First-principles data

PET-OMAD-S (machine-learned potential) run on V3GaC2 (space group P6_3/mmc, No. 194) finished: volume = 10.7 Å³/atom
r2SCAN+rVV10 run on PdPtBi4 (space group P21/c) finished: volume = 25.5 Å³/atom
DFT-r2SCAN run on Li6PdZn2 (space group R-3m) finished: volume = 14.7 Å³/atom
r2SCAN+rVV10 run on SrCoSn2Ge (space group I4mm, No. 107) finished: volume = 22.1 Å³/atom
HSE12s run on GaAlN2 (space group R3m) finished: volume = 10.8 Å³/atom
DFT-PBEsol run on RuPd2Al3 (space group P4/mmm, No. 123) finished: volume = 13.7 Å³/atom
PET-OMAD-S+D3(BJ) (machine-learned potential) run on W4S3Se5 (space group P3m1, No. 156), (0001) biaxial strain, ε = +2.4% finished: volume = 18.6 Å³/atom
DFT-r2SCAN run on MoNiAg2Al6 (space group Amm2, No. 38), uniaxially strained by -2% along [100] finished: volume = 14.8 Å³/atom
DFT-r2SCAN run on NaLiIn2Se4 (space group I-4) finished: volume = 28.6 Å³/atom
HSE12 run on NbPdSi (space group Pnma, No. 62), (001) biaxial strain, ε = +1% finished: volume = 15.0 Å³/atom
DFT-r2SCAN run on Pd2Au2Bi (space group P4/mbm, No. 127) finished: volume = 18.9 Å³/atom
DFT-HSE06 run on sodium tantalate (NaTaO3) (space group R-3c, No. 167) finished: volume = 11.8 Å³/atom; vs observed: NaTaO3 (Pnma): volume = 12.54 Å³/atom (diffraction)
DFT-r2SCAN run on Sc4AsS2 (space group Pnma, No. 62) finished: volume = 19.0 Å³/atom
DFT-r2SCAN run on ScWCr (space group Imma, No. 74) finished: volume = 17.4 Å³/atom
DFT-HSE06 run on MgLa2VO6 (space group R-3, No. 148) finished: volume = 11.8 Å³/atom
DFT (LDA) run on Pd3Pt (space group I4/mmm) finished: volume = 14.3 Å³/atom
PET-OMAD-S (machine-learned potential) run on SrAuCuSi2 (space group I-4m2), -0.8% uniaxial strain along [001] finished: volume = 18.0 Å³/atom
PBE+D3 run on cubic indium arsenide (space group F-43m, No. 216) finished: volume = 28.5 Å³/atom; vs observed: volume = 27.79 Å³/atom (diffraction)
r2SCAN+U+rVV10 run on Ag3MoI2Cl6 (space group C2/m, No. 12) finished: volume = 26.1 Å³/atom
r2SCAN+U run on LiMn2TiO6 (space group P1) finished: volume = 9.8 Å³/atom
DFT-r2SCAN run on SrRh3Ge2 (space group P6/mmm, No. 191) finished: volume = 17.6 Å³/atom
DFT-PBEsol run on Pt2NiGa (space group P4/mmm, No. 123) finished: volume = 13.5 Å³/atom
DFT-r2SCAN run on Ba2Au17 (space group R-3m) finished: volume = 20.4 Å³/atom
DFT-r2SCAN run on BaSrCu2Ge2 (space group P-3m1) finished: volume = 24.6 Å³/atom
r2SCAN+rVV10 run on C5H8Cu2N4 (space group Pna2_1, No. 33) finished: volume = 10.2 Å³/atom; vs observed: volume = 10.85 Å³/atom (diffraction)
r2SCAN+D3(BJ) run on C6H14As4O4Te2 (space group P-1, No. 2) finished: volume = 14.8 Å³/atom
r2SCAN+U+rVV10 run on CoHPO3·H2O (space group Pca21) finished: volume = 9.8 Å³/atom; vs observed: volume = 10.02 Å³/atom (diffraction)
DFT-r2SCAN run on Ba2Zn4Ge3Si (space group P-4m2, No. 115) finished: volume = 21.3 Å³/atom
MACE-MPA-0 (machine-learned potential) run on VFe2 (space group I4/mmm, No. 139) finished: volume = 12.1 Å³/atom
DFT-r2SCAN run on Rh5SnB2 (space group Immm) finished: volume = 13.0 Å³/atom
r2SCAN+rVV10 run on IrSbSe4 (space group C2/m, No. 12) finished: volume = 23.9 Å³/atom
SevenNet-0 (machine-learned potential) run on MgY3C (space group Pm-3m, No. 221), uniaxially strained by +2% along [110] finished: volume = 24.9 Å³/atom